compound & symmetry & system & method & remark & result & observed \\
\hline
Ba2Cu2GaF12 & P-1 & - & r2SCAN meta-GGA & - & VB1–VB2 splitting in the spin channel of the VBM 1.16 eV & - \\
Hf2RhGe & P21/m & - & r2SCAN meta-GGA & - & L* (CIELAB colour) 75; a* coordinate in CIELAB color space 0.00; CIELAB b* 5; CIE 1976 a,b chroma 5 & - \\
(10-12)-oriented MgZnMnF6 surface & P-31c & terminated by 2 F over 2 F and MgZn, from the bulk band edges & r2SCAN+U & - & surface ionization potential (IP) 7.29 eV & - \\
Ti2GaN & R3m & - & HSE06 hybrid DFT & doubtful: it includes the strain energy of another functional's geometry & formation enthalpy -1.27 eV per atom & - \\
LaV3O9 & P21/m & - & r2SCAN meta-GGA & - & valence-band separation Ev1 − Ev2 0.00 eV & - \\
BaPtIrGa2 & I-4m2 & - & r2SCAN meta-GGA & - & formation enthalpy -0.73 eV per atom & - \\
Gd2Hf2O7 & Fd-3m & - & r2SCAN meta-GGA & - & one-dimensional rms displacement of Gd atoms at 0 K 0.037 Å; one-dimensional rms displacement of Hf atoms at 0 K 0.028 Å; one-dimensional rms displacement of O atoms at 0 K 0.057 Å & - \\
LaPbO2Br & I4mm & - & DFT (PBEsol) & - & lowest ω_opt(Γ) (< 0 if imaginary) 65.94 cm⁻¹; mean clamped-ion dielectric constant 5.169; n_avg (long-wavelength limit, mean over directions) 2.274; signed birefringence (nε − nω) -0.092 & - \\
Ag3F4 & P63/m & - & r2SCAN meta-GGA & - & net spin moment 0.14 μB/atom & - \\
TaFe2Ga & Fm-3m & - & r2SCAN meta-GGA & - & computed Eg 0.40 eV & - \\
V4Cr5Al & P4/mmm & - & r2SCAN meta-GGA & - & plasma frequency 4.40 eV; √⟨v_F²⟩ 3.51 ×10⁵ m/s; product of resistivity and mean free path 9.83 ×10⁻¹⁶ Ω m²; ωp,min 1.98 eV; maximum plasma energy ħω_p 5.20 eV; resistivity × MFP along the best axis 7.02 ×10⁻¹⁶ Ω m² & - \\
Cs3Al2Sb3 & P21/m & interstitial H, in the growth that favours it most & r2SCAN+rVV10 with HSE06 band edges & - & energy of defect formation with the Fermi level at the gap centre 1.25 eV & - \\
β-tungsten trioxide & Pbcn & -0.5% uniaxial strain along [100] & CHGNet 0.3.0 (machine-learned potential) & doubtful: the cells may differ in a second way, such as a distortion that only some of them made, so their differences needn't come from the stated change & cell volume per atom 14.5 A^3/atom & unstrained WO3 (P21/c): volume = 13.24 Å³/atom (diffraction) \\
SrPd4Zn6 & P-6m2 & - & r2SCAN meta-GGA & - & mean Bader effective charge QB of Sr 1.41 e; mean Bader effective charge QB of Pd -0.77 e; mean Bader effective charge QB of Zn 0.28 e & - \\
MgNiBr4 & R-3m & - & HSE06 hybrid DFT & without spin-orbit coupling & smallest HSE06 direct gap between the first and second conduction bands near the band edge (up to 5 eV) 0.12 eV; HSE06 mean in-plane electron mass m*∥ 1.56 m_e & - \\
amorphous Fe62P18Zr20 & - & - & r2SCAN meta-GGA & a learned potential made the glass & phonon heat capacity Cv(100 K) in the harmonic approximation 0.232 J/(g K); phonon heat capacity Cv(150 K) in the harmonic approximation 0.311 J/(g K); phonon heat capacity Cv(200 K) in the harmonic approximation 0.353 J/(g K); phonon heat capacity Cv(250 K) in the harmonic approximation 0.376 J/(g K); phonon heat capacity Cv(300 K) in the harmonic approximation 0.390 J/(g K); phonon heat capacity Cv(400 K) in the harmonic approximation 0.405 J/(g K) & - \\